DFT (r2SCAN) run on MnPdZn2 (space group I4/mmm) finished: net moment = 0.00 μB/atom
DFT (r2SCAN) run on CaCu3Ti4O12 (space group Im-3) finished: net moment = 0.00 μB/atom
DFT (r2SCAN) run on YMn4Si2 (space group P42/mnm) finished: net moment = 0.00 μB/atom
DFT (r2SCAN) run on Zr2Mo3Co (space group R-3m) finished: net moment = 0.00 μB/atom
DFT (r2SCAN) run on TlZn₂AuTe₄ (space group I4̄2m) finished: net moment = 0.00 μB/atom
r²SCAN+U run on InGaUCl₆ (space group P3̄1c) finished: net moment = 0.22 μB/atom
r²SCAN+rVV10 run on Re3Ni (space group Pmmn) finished: net moment = 0.00 μB/atom
r²SCAN+rVV10 run on Sc₂SnO₅ (space group Pbcn) finished: net moment = 0.00 μB/atom
r²SCAN+U run on Tl₂HgNpBr₈ (space group P2/m) finished: net moment = 0.25 μB/atom
DFT (PBEsol) run on BaZrN₂ (space group P4/nmm) finished: net moment = 0.00 μB/atom
DFT (r2SCAN) run on Pd4Te (space group Fdd2) finished: net moment = 0.00 μB/atom
SOGGA run on perovskite SrFeO₃ finished: net moment = 0.69 μB/atom; vs measured: saturation moment per atom = 0.7 μB (in a saturating field, 4 K, pulsed-field magnetization along [111])
DFT (PBEsol) run on VCu (space group Pbcm) finished: net moment = 0.00 μB/atom
DFT (LDA) run on NiAlO3 (space group R-3) finished: net moment = 0.20 μB/atom
DFT (r2SCAN) run on Nb2CrPt9 (space group P4/mmm) finished: net moment = 0.35 μB/atom
DFT (r2SCAN) run on orthorhombic CaVO3 (space group Pnma) finished: net moment = 0.20 μB/atom